Crystal & Space group & System & measured & Method & Result \\
\hline
Bi$_{2}$BrLaO$_{4}$ & #123 & - & - & HSE06 & theoretical minimum direct band gap 2.80 eV \\
F$_{6}$PbTh & #187 & - & - & HSE06 & theoretical minimum direct band gap 6.19 eV; D$_{calc}$ 7.99 g/cm^3; energy relative to the most stable decomposition products 81 meV per atom \\
BiLaS$_{3}$ & #11 & - & - & HSE06 & theoretical minimum direct band gap 2.26 eV \\
stannite Cu2HgSiTe4 & I-42m & - & - & r2SCAN+rVV10 & theoretical minimum direct band gap 0.34 eV \\
PdAl2S4 & I4/m & - & - & HSE06 & theoretical minimum direct band gap 2.95 eV \\
AgYCdTe3 & R3m & - & - & HSE06 & theoretical minimum direct band gap 2.07 eV \\
AlCu$_{3}$S$_{3}$ & #162 & - & - & HSE06 & theoretical minimum direct band gap 1.41 eV; D$_{calc}$ 4.73 g/cm^3; energy relative to the most stable decomposition products 185 meV per atom \\
AsGeP & #26 & - & - & HSE06 & theoretical minimum direct band gap 2.06 eV \\
CuMnSe$_{2}$Tl & #119 & - & - & HSE06 & theoretical minimum direct band gap 1.97 eV; theoretical band gap with SOC 1.68 eV \\
CaMoF6 & P-1 & - & - & r2SCAN+U & theoretical minimum direct band gap 1.90 eV \\
InGeTe3 & R-3 & - & - & HSE06 & theoretical minimum direct band gap 1.30 eV; D$_{calc}$ 5.53 g/cm^3 \\
NaO$_{6}$VW & #143 & - & - & HSE06 & theoretical minimum direct band gap 4.49 eV \\
FMg$_{2}$N & #141 & - & density 3.07 g/cm³ (tetragonal, X-ray density, powder X-ray diffraction) & HSE06 & theoretical minimum direct band gap 3.68 eV; D$_{calc}$ 3.10 g/cm^3; energy relative to the most stable decomposition products 6 meV per atom \\
CaGa$_{2}$H$_{2}$Sb & #1 & - & - & r²SCAN & theoretical minimum direct band gap 1.19 eV \\
Ag$_{4}$Rb$_{2}$S$_{3}$ & #12 & - & - & HSE06 & theoretical minimum direct band gap 0.94 eV \\
CsPt2Se3 & R-3m & - & - & HSE06 & theoretical minimum direct band gap 1.76 eV \\
Li$_{2}$PdS$_{2}$ & #36 & - & - & HSE06 & theoretical minimum direct band gap 2.30 eV \\
indium(I) iodide (InI) & #63 & - & density 5.32 g/cm³ & HSE06+D3 & theoretical minimum direct band gap 1.48 eV; D$_{calc}$ 5.79 g/cm^3 \\
F$_{8}$PbTh & #7 & - & - & HSE06 & theoretical minimum direct band gap 4.42 eV \\
P$_{2}$PtRb$_{2}$ & #63 & - & - & HSE06 & theoretical minimum direct band gap 1.54 eV; theoretical band gap with SOC 1.41 eV \\
MgBeF4 & I41/amd & - & - & HSE06 & theoretical minimum direct band gap 10.26 eV; D$_{calc}$ 3.11 g/cm^3; energy relative to the most stable decomposition products 57 meV per atom \\
CaCo$_{4}$O$_{5}$ & #4 & - & - & r2SCAN+U & theoretical minimum direct band gap 1.62 eV \\
Al$_{2}$Mg$_{2}$N$_{5}$Sb & #33 & - & - & HSE06 & theoretical minimum direct band gap 3.59 eV \\
KTe$_{3}$Tl & #15 & - & - & r2SCAN+rVV10 & theoretical minimum direct band gap 0.98 eV \\
S$_{4}$Tl$_{2}$Zn & #11 & - & - & HSE06 & theoretical minimum direct band gap 1.34 eV \\
BaHgS$_{2}$ & #26 & - & - & PBE & theoretical minimum direct band gap 1.24 eV \\
Ba3GaS4Br & I4/mcm & - & - & HSE06 & theoretical minimum direct band gap 3.87 eV \\
Cs$_{3}$O$_{4}$Sb & #11 & - & - & HSE06 & theoretical minimum direct band gap 4.55 eV \\
BiSBr & Pnma & - & density 6.83 g/cm³ (298 K, X-ray); BiSBr (Pnma): smallest direct gap 1.97 eV (nanostructure, diffuse reflectance) & HSE06+D3 & theoretical minimum direct band gap 2.84 eV; D$_{calc}$ 6.87 g/cm^3; energy relative to the most stable decomposition products -42 meV per atom \\
thallium tetrathiophosphate (Tl$_{3}$PS$_{4}$) & #2 & no spin & Tl3PS4 (Pnma): band gap 2.0 eV (from S K emission and absorption edges, error 0.2 eV, X-ray emission and absorption) & r2SCAN+rVV10 & theoretical minimum direct band gap 2.27 eV \\
KO$_{5}$TiV & #14 & - & - & r2SCAN+rVV10 & theoretical minimum direct band gap 2.77 eV \\
Cu4TiSe4 & P-43m & - & smallest direct gap 1.35 eV (cubic, Cu-disordered, powder, UV-Vis spectrophotometry) & HSEsol & theoretical minimum direct band gap 2.29 eV; D$_{calc}$ 5.89 g/cm^3; energy relative to the most stable decomposition products 5 meV per atom \\